Simulation summary

Sn2Ca2Si3O12 (space group I4_1/acd), compare: mixture by RPBE => volume V from the Hammer–Hansen–Nørskov functional (RPBE) 12.66 A^3/atom, ΔE_f (RPBE) -2.304 eV per atom
UO2(SO4) (space group P42/m), compare: structure by RPBE => volume V from the Hammer–Hansen–Nørskov functional (RPBE) 19.01 A^3/atom, ΔE_f (RPBE) -2.070 eV per atom [measured: UO2(SO4) (β, P21/c): formation enthalpy = -1845.6 kJ/mol (298.15 K, solution calorimetry); UO2(SO4) (P21/c): volume = 15.08 Å³/atom (diffraction)]
LiAlS2O8 (space group P-4), compare: mixture by RPBE => volume V from the Hammer–Hansen–Nørskov functional (RPBE) 16.37 A^3/atom, ΔE_f (RPBE) -1.683 eV per atom
FeMgLiH7 (space group Pmn2_1), compare: mixture by RPBE => volume V from the Hammer–Hansen–Nørskov functional (RPBE) 7.26 A^3/atom, ΔE_f (RPBE) -0.117 eV per atom
LuOCl (space group P4/nmm), compare: structure by RPBE => volume V from the Hammer–Hansen–Nørskov functional (RPBE) 22.63 A^3/atom, ΔE_f (RPBE) -2.830 eV per atom [measured: LuOCl (R-3m): formation enthalpy = -981 kJ/mol (powder, 298 K, oxide melt drop solution calorimetry)]
Al2PdMg6 (space group P-62m), compare: mixture by RPBE => volume V from the Hammer–Hansen–Nørskov functional (RPBE) 20.44 A^3/atom, ΔE_f (RPBE) -0.186 eV per atom
Hf11GaN12 (space group P-6m2), compare: mixture by RPBE => volume V from the Hammer–Hansen–Nørskov functional (RPBE) 12.43 A^3/atom, ΔE_f (RPBE) -1.361 eV per atom
IrB3S3 (space group Cm), compare: mixture by RPBE => volume V from the Hammer–Hansen–Nørskov functional (RPBE) 12.53 A^3/atom, ΔE_f (RPBE) -0.200 eV per atom
AlNaS2 (space group R-3m), compare: structure by RPBE => volume V from the Hammer–Hansen–Nørskov functional (RPBE) 18.90 A^3/atom, ΔE_f (RPBE) -1.109 eV per atom
Li8AlN (space group P3m1), compare: mixture by RPBE => volume V from the Hammer–Hansen–Nørskov functional (RPBE) 18.82 A^3/atom, ΔE_f (RPBE) -0.203 eV per atom
Be2Pt (space group Fddd), compare: mixture by RPBE => volume V from the Hammer–Hansen–Nørskov functional (RPBE) 10.71 A^3/atom, ΔE_f (RPBE) -0.621 eV per atom
KBrO3 (space group R3m), compare: mixture by RPBE => volume V from the Hammer–Hansen–Nørskov functional (RPBE) 21.91 A^3/atom, ΔE_f (RPBE) -0.517 eV per atom [measured: volume = 16.95 Å³/atom (diffraction), formation enthalpy = -360.2 kJ/mol (298 K)]